Within r2SCAN+U and HSE06, monoclinic VSiO3 (space group C2/c, No. 15) is found to have an ωLO,max of 1130 1/cm. Within SCAN+rVV10, rhombohedral RhAlF6 (space group R-3, No. 148) is found to have an electron band mass of 4.48 m_0. Within MACE-MPA-0 (machine-learned potential), tetragonal BeCdO2 (space group I-42d, No. 122) (+2% [100] uniaxial strain, lateral dimensions fixed) is found to have a strain energy of 3.035 meV atom⁻¹ and a uniaxial stress (+ tensile, − compressive) of 4.473 GPa. Within r2SCAN with HSE06 band edges, a missing sulfur atom (VS) in wurtzite-stannite Ag2ZnSiS4 (site at 0 0.39 0.85, multiplicity 2, Wyckoff letter a) is found to have a zero-phonon line for hole capture in charge state -1 of 2.14 eV, a structural relaxation energy after a defect of charge -1 captures a hole of 0.62 eV, an avg. phonon energy (h⁺ capture at q = -1) of 19 meV, a classical hole capture barrier from the configuration coordinate diagram (initial charge -1) of 0.93 eV, an emission peak energy for radiative hole capture in charge state -1 of 1.52 eV and an emission FWHM at 300 K for hole capture in charge state -1 of 0.43 eV. Within r2SCAN, LuSi (space group Cmcm) is found to have an Im ε_inter at ħω = 0.5 eV of 7.0, an Im ε_inter at ħω = 0.75 eV of 16, an Im ε_inter at ħω = 1 eV of 23, an Im ε_inter at ħω = 1.25 eV of 16, an Im ε_inter at ħω = 1.5 eV of 12 and an Im ε_inter at ħω = 2 eV of 12. Within TM, an aluminum dopant on a silicon site (AlSi) in monoclinic Sc4SiAsS2 (space group P2/m, No. 10) (1 out of 4) (remark: doubtful: it includes the strain energy of another functional's geometry) is found to have a substitution energy E_sub of 1.83 eV. Within r2SCAN shifted to the HSE06 gap, BaCu2O4 (space group I41/a) is found to have a long-wavelength refractive index of 2.56, an ε∞ of 6.55, a refractive index n (λ = 589 nm) of 3.08, a static electronic birefringence of 0.554, a birefringence (λ = 589 nm) of 0.851 and an absorption threshold for vertical transitions at α = 1 μm⁻¹ of 2.25 eV. Within r2SCAN, tetragonal Hf2TiIn (space group P4/mmm, No. 123) is found to have a Fermi-level density of states g(EF) in the presence of SOC of 0.75 per eV per atom. tetragonal Si13C (space group I-4m2, No. 119) was studied in PET-OMat-S (machine-learned potential), where its isotropic shear modulus μ (Hill approximation) equals 63.72 GPa, its VRH-averaged elastic modulus E equals 156.1 GPa, its elastic modulus C11 equals 180.8 GPa, its elastic modulus C12 equals 39.78 GPa, its elastic modulus C13 equals 62.25 GPa and its elastic modulus C33 equals 161.4 GPa. Within r2SCAN+rVV10, monoclinic Tl5PaS5 (space group C2/m, No. 12) is found to have a m*h,b of 0.76 m_0, a hole effective mass at 3° from the c axis of 1.2 m_0 and a mh* (3° from a*) of 9.3 m_0. β-acetonitrile (C2H3N) (under an applied pressure of 2 GPa) was studied in rVV10, where its volume equals 8.5 Å^3/atom. As measured, C2H3N (Cmc21) at ambient pressure has a volume of 10.74 Å³/atom (206 K, diffraction). Within r2SCAN with the coupling to phonons, orthorhombic ScRhGa3 (space group Pnma, No. 62) (spin-orbit: if heavy) is found to have a Sommerfeld coefficient γ (r2SCAN, SOC-corrected where applicable) of 6.11 mJ/(mol K²). An aluminum dopant on a silicon site (AlSi) in a-Hf16.67Si16.67O66.67 was studied in HSE06 (remark: this method missed its lab check; a learned potential made the glass), where its trap level σ over sites (vertical transition 0 → -1, energies from Ev) equals 0.53 eV. orthorhombic FeCoRhIr (space group Pmmm, No. 47) was studied in r2SCAN, where its calculated Eg^SOC equals 0.00 eV. Nb5Ir (space group Cmmm) was studied in r2SCAN+SOC, where its formation energy per atom equals -0.28 eV/atom. Within MACE-MPA-0 (machine-learned potential), tetragonal CdZn2STe2 (space group I-4m2, No. 119) (+1.5% axial strain in the [001] direction) is found to have a min. optical phonon freq. at Γ (imag. as negative) of 35.34 1/cm. monoclinic Ca2MgRh2Sn3 (space group Cm, No. 8) was studied in r2SCAN, where its Im ε_inter at ħω = 0.5 eV equals 71, its Im ε_inter at ħω = 0.75 eV equals 44, its Im ε_inter at ħω = 1 eV equals 26, its Im ε_inter at ħω = 1.25 eV equals 18, its Im ε_inter at ħω = 1.5 eV equals 13 and its Im ε_inter at ħω = 2 eV equals 13. Within r2SCAN, a (100)-oriented surface of CuAu-ordered Ga0.5Al0.5As (space group P-4m2, No. 115) (outermost layer AlAs, subsurface GaAs, from the bulk band edges) is found to have a surface ionization energy of 5.30 eV. trigonal Ge3S3Se2Te (space group P3m1, No. 156) (lattice fixed to that of Hf3S3Se2Te) was studied in rVV10, where its calculated electronic band gap equals 0.00 eV. Within r2SCAN, monoclinic Ag2Al2Te3Se (space group C2, No. 5) is found to have a conduction band edge slope dE_c/dT at 300 K with fixed lattice parameters of -0.19 meV/K, a CBM ZPR (fixed lattice) of -24 meV and a CBM renormalization at 300 K without thermal expansion of -66 meV. Within r2SCAN, monoclinic La2Ti2O5Se2 (space group C2/m, No. 12) is found to have an electron effective mass for density of states calculations of 1.6 m_0, an effective density of states in the conduction band at 300 K of 4.8e+19 cm⁻³, an energy offset of the second conduction band from the first of 0.08 eV, an effective mass of holes of 0.72 m_0, a hole DOS mass mdh of 1.7 m_0 and a NV (300 K) of 5.5e+19 cm⁻³. Within r2SCAN, orthorhombic CuZnPtO4 (space group Imma, No. 74) (at T = 600 K) is found to have an intragrain lattice thermal conductivity along a for a grain size of 100 nm of 6.3 W/(m·K), a κL along b in a single 100 nm grain of 11 W/(m·K) and a lattice thermal conductivity along the c axis within a single 100 nm grain of 4.9 W/(m·K). Within r2SCAN, hexagonal Y3Mg3ZnAl2 (space group P-62m, No. 189) is found to have a spectral extent of optical hyperbolicity of 0.00 eV and a mean interband ε″ (800–2500 nm) of 39. Within r2SCAN, LaAuZnAl2 (space group I-4m2) is found to have a formation energy per atom of -0.62 eV/atom. Within r2SCAN, orthorhombic Y2Ag5Zn5 (space group Pmmm, No. 47) is found to have a ratio of absorption cross-section to particle volume for a small sphere suspended in water at wavelengths of 400 to 700 nm of 29 μm²/μm³ and a ratio of absorption cross-section to particle volume for a small sphere suspended in water at wavelengths of 700 to 1350 nm of 4.1 μm²/μm³. monoclinic ordered Hf0.25Zr0.75Si (space group Pm, No. 6) was studied in r2SCAN, where its plasma frequency ωp equals 2.81 eV, its √⟨v_F²⟩ equals 4.98 ×10⁵ m/s, its electrical resistivity times electron MFP equals 32.2 ×10⁻¹⁶ Ω m², its minimum unscreened plasma frequency equals 2.79 eV, its largest principal value of ωp equals 2.82 eV and its ρλ product along the best axis equals 30.8 ×10⁻¹⁶ Ω m². orthorhombic Sr5LaZn6 (space group Cmmm, No. 65) was studied in r2SCAN, where its bare intraband plasma frequency ħω_p equals 3.48 eV, its lowest bare plasma energy over all polarisations equals 2.85 eV, its lowest bulk plasmon energy equals 10.09 eV, its −ε1/ε2 at 633 nm equals 0.55, its solar absorptivity of the opaque material equals 33 % and its visible light transmission (VLT) through a 10 nm film equals 37 %. triclinic Fe2RhIr6 (space group P-1, No. 2) was studied in r2SCAN, where its elastic stiffness C11 equals 517 GPa, its elastic stiffness C12 equals 199 GPa, its elastic stiffness C13 equals 193 GPa, its elastic stiffness C22 equals 509 GPa, its elastic stiffness C23 equals 185 GPa and its elastic stiffness C33 equals 544 GPa. Within r2SCAN, L12 VCo3 is found to have a phonon free energy Fph(50 K) of 38 meV atom⁻¹, a phonon free energy Fph(100 K) of 36 meV atom⁻¹, a phonon free energy Fph(200 K) of 23 meV atom⁻¹, a phonon free energy Fph(298 K) of 0.0 meV atom⁻¹, a phonon free energy Fph(600 K) of -114 meV atom⁻¹ and a phonon free energy Fph(1000 K) of -324 meV atom⁻¹. Within BEEF-vdW, YPt2GaSi (space group P4/nmm) (remark: doubtful: it includes the strain energy of another functional's geometry) is found to have a formation energy per atom of -0.99 eV/atom. Within r2SCAN+rVV10, a Fm-3m Pd(111)/R-3 MgTiO3(0001) stack (remark: this method failed a lab check: work of separation) is found to have an ideal work of separation of 1.01 J/m². triclinic C8H5ClN2O6 (space group P-1, No. 2) was studied in HSE06, where its calculated smallest direct gap equals 3.88 eV and its calculated Eg^SOC equals 3.87 eV.